First-principles data

With an optimally tuned hybrid (PBE-based), we obtain for TlSe-type thallium indium selenide a tuned short-range exact-exchange admixture of 26.3 % and a spread Ω of the Wannier function used in the optimal tuning of 3.32 Å².

With r2SCAN+D4, we obtain for monoclinic (C₂H₆O)₂(Cl₂) (space group No. 12) a ρ of 1.34 g/cm³ and a decomposition energy ΔE_d (compound minus competing phases) of 268 meV atom⁻¹.

With r²SCAN, we obtain for Gd2LuNi3Pb3 (space group Amm2) a largest local moment of 7.09 μB, a μ_0M_s of 0.90 T, an absolute value of the spin polarization at E_F of 7 % and a lowest energy among non-FM spin configurations, referenced to FM of 0.0 meV per magnetic atom.

Calculations on tetragonal Al₂Cu (space group No. 139) (under an applied pressure of 6 GPa) with PBEsol yield a wavenumber of the lowest-lying optical phonon at the Brillouin zone centre (negative if imaginary) of 182.7 cm-1.

Experimentally, CsO4Cl (F-43m) has a volume of 21.01 Å³/atom (diffraction). With MACE-MPA-0 (machine-learned potential), we obtain for cubic CsO4Cl (space group F-43m) a V/N of 22 Å³/atom.

Calculations on orthorhombic CaTi₂N₃ (space group No. 71) with phonons alone in r2SCAN, at 300 K yield an electron λ_mfp (300 K, r2SCAN) of 5.1 nm.

Calculations on hexagonal YMnGa (space group No. 194) with r²SCAN yield a V/N of 21 Å³/atom.

Calculations on rhombohedral ordered AgTe₀.₂₅S₁.₇₅ (space group No. 146) with PBEsol yield a total magnetic moment per atom of 0.0 μB/atom.

With r²SCAN, we obtain for Ti2ZnAl (space group P4/mmm) an Allen-Dynes logarithmic average frequency ω_ln calculated with the r2SCAN functional of 20.2 meV, a clean-limit London penetration depth (r2SCAN) of 56 nm, a r2SCAN superconducting coherence length in the clean limit of 1094 nm and an electron–phonon coupling constant times mean square phonon energy in r2SCAN of 234 meV².

With r2SCAN+rVV10, we obtain for the (01-12) surface of CaSiF6 (space group R-3) a surface semilocal IP of 10.00 eV and a surface electron affinity at the semilocal level of 1.31 eV.

With PBEsol, we obtain for AlBP2 (space group P3m1) (-3% uniaxial strain along [1-100]) a unit-cell parameter a of 3.415 Å, a c lattice constant of 6.010 Å, a ρ of 2.679 g/cm³, a mean nearest-neighbour distance of 2.063 Å, a minimum distance from B to its nearest neighbors of 1.975 Å and a longest B bond length in the first coordination shell of 2.097 Å.

With rev-vdW-DF2, we obtain for tetragonal calcium imide (space group No. 129) a ρ of 2.44 g/cm³ and a decomposition energy ΔE_d (compound minus competing phases) of 137 meV atom⁻¹.